When MnRu6Ga5 (Cmmm) is calculated with DFT (r2SCAN), the energy above hull (E_hull) is 0.0 meV/atom, the energy of cohesion is 4.94 eV/atom, the electronic DOS g(EF) is 0.74 per eV per atom, the bare electronic specific heat coefficient γ is 20.9 mJ/(mol K²) and the crystallographic density Dx is 10.42 g/cm^3.

When NiRh₁₄Ir (Amm2) is calculated with DFT (r2SCAN), the energy above hull (E_hull) is 32 meV/atom, the energy of cohesion is 5.47 eV/atom, the electronic DOS g(EF) is 1.24 per eV per atom, the bare electronic specific heat coefficient γ is 46.9 mJ/(mol K²), the crystallographic density Dx is 12.88 g/cm^3 and the ΔEf with SOC is 0.024 eV/atom.

When Mg₈RhIn₅ (I4̄) is calculated with DFT (r2SCAN), the energy above hull (E_hull) is 93 meV/atom, the energy of cohesion is 2.35 eV/atom, the electronic DOS g(EF) is 0.34 per eV per atom, the bare electronic specific heat coefficient γ is 11.2 mJ/(mol K²) and the crystallographic density Dx is 4.54 g/cm^3.

We ran DFT (r2SCAN) on Ti₃AuAl₂ (Cmmm) and found that its energy above hull (E_hull) is 0.0 meV/atom, its energy of cohesion is 4.61 eV/atom, its electronic DOS g(EF) is 0.52 per eV per atom, its bare electronic specific heat coefficient γ is 7.38 mJ/(mol K²), its crystallographic density Dx is 6.68 g/cm^3 and its ΔEf with SOC is -0.519 eV/atom.

When VMo₃ (Fm3̄m) (P = 5 GPa) is calculated with PBEsol+DMFT, the electronic specific-heat coefficient γ is 5.948 mJ/(mol K²).

When Ag₂CdGeS₄ (I4̄2m) is calculated with DFT (r2SCAN), the lattice vibrational entropy at 50 K is 60.0 J/(mol K), the lattice vibrational entropy at 100 K is 125.6 J/(mol K), the lattice vibrational entropy at 200 K is 226.4 J/(mol K), the lattice vibrational entropy at 298 K is 296.8 J/(mol K), the lattice vibrational entropy at 600 K is 430.4 J/(mol K) and the lattice vibrational entropy at 1000 K is 530.4 J/(mol K).

We ran DFT (r2SCAN) on Mg₂Pd₃Ga₉ (C2/c) and found that its energy above hull (E_hull) is 46 meV/atom, its energy of cohesion is 3.27 eV/atom, its electronic DOS g(EF) is 0.29 per eV per atom, its bare electronic specific heat coefficient γ is 9.5 mJ/(mol K²) and its crystallographic density Dx is 6.97 g/cm^3.

We ran PBEsol+DMFT on Co₃CuAl₄ (Pmmm) (in the Rh₃CuAl₄ lattice) and found that its electronic specific-heat coefficient γ is 29.200 mJ/(mol K²).

When Fe₂Ni₂Pd₂Pt (C2/m) is calculated with DFT (r2SCAN), the energy above hull (E_hull) is 79 meV/atom, the energy of cohesion is 4.77 eV/atom, the electronic DOS g(EF) is 0.71 per eV per atom, the bare electronic specific heat coefficient γ is 11.69 mJ/(mol K²), the crystallographic density Dx is 11.53 g/cm^3 and the ΔEf with SOC is -0.124 eV/atom.

We ran DFT (r2SCAN) on La14AlBi (P4/mmm) and found that its energy above hull (E_hull) is 43 meV/atom, its energy of cohesion is 4.00 eV/atom, its electronic DOS g(EF) is 0.92 per eV per atom, its bare electronic specific heat coefficient γ is 34.7 mJ/(mol K²), its crystallographic density Dx is 6.52 g/cm^3 and its ΔEf with SOC is -0.187 eV/atom.

We ran r2SCAN+rVV10 on CaAl₂Te₄ (P4/nbm) and found that its constant-volume heat capacity at 50 K is 74.9 J/(mol K), its constant-volume heat capacity at 100 K is 119.7 J/(mol K), its constant-volume heat capacity at 200 K is 154.0 J/(mol K), its constant-volume heat capacity at 298 K is 164.5 J/(mol K), its constant-volume heat capacity at 600 K is 171.5 J/(mol K) and its constant-volume heat capacity at 1000 K is 173.6 J/(mol K).

When YRhPO (P4/nmm) is calculated with PBEsol+DMFT, the electronic specific-heat coefficient γ is 6.908 mJ/(mol K²).

We ran DFT (r2SCAN) on CaMg₃Ga₂ (C2/m) and found that its energy above hull (E_hull) is 26 meV/atom, its energy of cohesion is 2.43 eV/atom, its electronic DOS g(EF) is 0.35 per eV per atom, its bare electronic specific heat coefficient γ is 4.98 mJ/(mol K²) and its crystallographic density Dx is 3.06 g/cm^3.

We ran r2SCAN+rVV10 on Ba₂CuS₂Br₂ (I4/mmm) and found that its energy above hull (E_hull) is 4 meV/atom, its energy of cohesion is 4.41 eV/atom, its electronic DOS g(EF) is 0.16 per eV per atom, its bare electronic specific heat coefficient γ is 2.73 mJ/(mol K²) and its crystallographic density Dx is 4.94 g/cm^3.

When zinc-blende GaN is calculated with PET-OMAD-S (machine-learned potential), the mean linear thermal expansivity at 300 K is 4.085 ppm/K, the Grüneisen parameter at 300 K is 0.843, the constant-pressure heat capacity at 300 K is 35.94 J/(mol K) and the entropy at 298.15 K is 33.62 J/(mol K). Measurements on GaN (P63mc) find a standard entropy of 36.4 J/(mol K) (at 298 K, by low-temperature heat-capacity calorimetry). Measurements on GaN (hexagonal, P63mc) find a linear thermal expansion coefficient of 5.59 10⁻⁶/K (used for in-plane mismatch). Measurements on GaN (wurtzite, P63mc) find a heat capacity of 35.3 J/(mol K) (300 K).

When CuAsTe (Pnma) is calculated with DFT (r2SCAN), the energy above hull (E_hull) is 0.0 meV/atom, the energy of cohesion is 3.08 eV/atom, the electronic DOS g(EF) is 0.18 per eV per atom, the bare electronic specific heat coefficient γ is 1.26 mJ/(mol K²), the crystallographic density Dx is 5.96 g/cm^3 and the ΔEf with SOC is -0.062 eV/atom.

We ran r2SCAN+rVV10 on Sn3SeS3 (P21/m) and found that its energy above hull (E_hull) is 84 meV/atom, its energy of cohesion is 3.62 eV/atom, its electronic DOS g(EF) is 0.02 per eV per atom, its bare electronic specific heat coefficient γ is 0.35 mJ/(mol K²), its crystallographic density Dx is 4.83 g/cm^3 and its ΔEf with SOC is -0.418 eV/atom.

We ran DFT (r2SCAN) on CoPd₄Al₅ (P4/mmm) and found that its energy above hull (E_hull) is 38 meV/atom, its energy of cohesion is 4.72 eV/atom, its electronic DOS g(EF) is 0.30 per eV per atom, its bare electronic specific heat coefficient γ is 7.0 mJ/(mol K²) and its crystallographic density Dx is 7.52 g/cm^3.

We ran PBEsol+DMFT on Sc₂CoRh₃Sn₂ (Fmmm) and found that its electronic specific-heat coefficient γ is 13.432 mJ/(mol K²).

We ran DFT (r2SCAN) on Sr(OH)Br (C2/m) and found that its constant-volume heat capacity at 50 K is 29.6 J/(mol K), its constant-volume heat capacity at 100 K is 49.6 J/(mol K), its constant-volume heat capacity at 200 K is 70.0 J/(mol K), its constant-volume heat capacity at 298 K is 79.2 J/(mol K), its constant-volume heat capacity at 600 K is 88.0 J/(mol K) and its constant-volume heat capacity at 1000 K is 91.2 J/(mol K).

We ran r2SCAN+rVV10 on Ca₂Cu₃ (P3̄m1) and found that its energy above hull (E_hull) is 41 meV/atom, its energy of cohesion is 3.41 eV/atom, its electronic DOS g(EF) is 0.50 per eV per atom, its bare electronic specific heat coefficient γ is 5.85 mJ/(mol K²) and its crystallographic density Dx is 3.86 g/cm^3.

When NiPt (P4/mmm) (on the lattice of RuPt) is calculated with PBEsol+DMFT, the electronic specific-heat coefficient γ is 20.76 mJ/(mol K²). When unstrained Pt0.5Ni0.5 (alloy, disordered fcc, Fm-3m) is measured, the Sommerfeld coefficient is 12.81 mJ/(mol K²) (polycrystal, disordered, low-temperature specific heat).

We ran DFT (r2SCAN) on HfTiCSe (R3m) and found that its energy above hull (E_hull) is 55 meV/atom, its energy of cohesion is 6.51 eV/atom, its electronic DOS g(EF) is 0.14 per eV per atom, its bare electronic specific heat coefficient γ is 1.32 mJ/(mol K²), its crystallographic density Dx is 8.96 g/cm^3 and its ΔEf with SOC is -1.207 eV/atom.

We ran DFT (r2SCAN) on BaRhIrO6 (P312) and found that its constant-volume heat capacity at 50 K is 38.7 J/(mol K), its constant-volume heat capacity at 100 K is 76.5 J/(mol K), its constant-volume heat capacity at 200 K is 135.9 J/(mol K), its constant-volume heat capacity at 298 K is 171.0 J/(mol K), its constant-volume heat capacity at 600 K is 207.9 J/(mol K) and its constant-volume heat capacity at 1000 K is 218.7 J/(mol K).

When OsO₃F₂ (P2₁/c) is calculated with r2SCAN+rVV10, the lattice vibrational entropy at 50 K is 16.2 J/(mol K), the lattice vibrational entropy at 100 K is 42.6 J/(mol K), the lattice vibrational entropy at 200 K is 91.8 J/(mol K), the lattice vibrational entropy at 298 K is 131.4 J/(mol K), the lattice vibrational entropy at 600 K is 217.8 J/(mol K) and the lattice vibrational entropy at 1000 K is 289.2 J/(mol K).

When YbBe₂H₆ (P1̄) is calculated with DFT (r2SCAN), the energy above hull (E_hull) is 77 meV/atom, the energy of cohesion is 2.88 eV/atom, the electronic DOS g(EF) is 0.05 per eV per atom, the bare electronic specific heat coefficient γ is 1.08 mJ/(mol K²), the crystallographic density Dx is 3.87 g/cm^3 and the ΔEf with SOC is -0.247 eV/atom.

When YSc₅Ni₆ (Cmmm) is calculated with DFT (r2SCAN), the energy above hull (E_hull) is 25 meV/atom, the energy of cohesion is 4.77 eV/atom, the electronic DOS g(EF) is 0.65 per eV per atom, the bare electronic specific heat coefficient γ is 18.5 mJ/(mol K²) and the crystallographic density Dx is 5.70 g/cm^3.

We ran DFT (r2SCAN) on CoNi₂Pt₆ (Fmmm) and found that its energy above hull (E_hull) is 0.0 meV/atom, its energy of cohesion is 5.48 eV/atom, its electronic DOS g(EF) is 0.77 per eV per atom, its bare electronic specific heat coefficient γ is 16.38 mJ/(mol K²), its crystallographic density Dx is 17.83 g/cm^3 and its ΔEf with SOC is -0.120 eV/atom.

We ran PBEsol+DMFT on MnRu₃Ir₂ (P2/m) and found that its electronic specific-heat coefficient γ is 30.090 mJ/(mol K²).

We ran PBEsol+DMFT on Hf4Mn2FeCo5 (C2/m) and found that its electronic specific-heat coefficient γ is 81.49 mJ/(mol K²).

We ran PBEsol+DMFT on RhCo₃Ni₂Ga₆ (I4/mmm) (biaxial ε∥ = -3%, (110) plane) and found that its electronic specific-heat coefficient γ is 29.53 mJ/(mol K²).

We ran DFT (r2SCAN) on Ti₅Ga₂Si₂ (Cmce) and found that its energy above hull (E_hull) is 68 meV/atom, its energy of cohesion is 4.89 eV/atom, its electronic DOS g(EF) is 0.71 per eV per atom, its bare electronic specific heat coefficient γ is 15.03 mJ/(mol K²) and its crystallographic density Dx is 5.04 g/cm^3.